First-principles data

With DFT-r2SCAN, we obtain for a (010) slab of Y₅Rh₂In₄ [Pbam, #55] (outermost layer In, subsurface Y) a work function φ of 3.6 eV.

Calculations on Ba₃Sb₂O₈ [R-3m, #166] with DFT-r2SCAN yield a mass per unit volume of 5.70 g/cm3, an E_hull (compound itself excluded from the hull) of 60 meV per atom and an atomisation energy per atom of 4.94 eV/atom.

Calculations on Ba2SnTe2S2 [P21/m] with HSE06 + SOC yield an undoped electrical conductivity over relaxation time along the best-conducting direction at 600 K of 2.1e-05 ×10¹⁸ per Ω m s, an undoped electrical conductivity over relaxation time along the best-conducting direction at 900 K of 0.0029 ×10¹⁸ per Ω m s, a second-largest eigenvalue of the σ/τ tensor at zero doping and 600 K of 1.1e-05 ×10¹⁸ per Ω m s, a second-largest eigenvalue of the σ/τ tensor at zero doping and 900 K of 0.0013 ×10¹⁸ per Ω m s, an undoped electrical conductivity over relaxation time along the third principal axis at 600 K of 5.6e-06 ×10¹⁸ per Ω m s and an undoped electrical conductivity over relaxation time along the third principal axis at 900 K of 0.00069 ×10¹⁸ per Ω m s.

Calculations on the interface of CdS with Mg₀.₈₇₅Hg₀.₁₂₅Se, strained to InP (001) with HSE06 + SOC yield a conduction-band offset (Mg0.875Hg0.125Se minus CdS) of 0.615 eV, a valence-band offset (CdS minus Mg0.875Hg0.125Se) of -0.076 eV, a calculated bandgap of CdS of 2.092 eV and a calculated bandgap of Mg0.875Hg0.125Se of 2.630 eV.

Calculations on Cd₂CrAl₃O₈ [R-3m, #166] with DFT-r2SCAN yield a formation enthalpy of -2.6 eV/atom.

Calculations on VW₄Mo [C2/m, #12] with DFT-r2SCAN yield an atomic volume of 15 Å³/atom.

With DFT-r2SCAN, we obtain for PdTe [Imm2] an atomic volume of 23 Å³/atom. Measurements on PdTe (P63/mmc) find a volume of 21.17 Å³/atom (diffraction).

With r²SCAN+rVV10, we obtain for ZrB₁₂ (111) grown on Ti₃AlN (111) a shortest interatomic distance across the interface of 2.27 angstrom.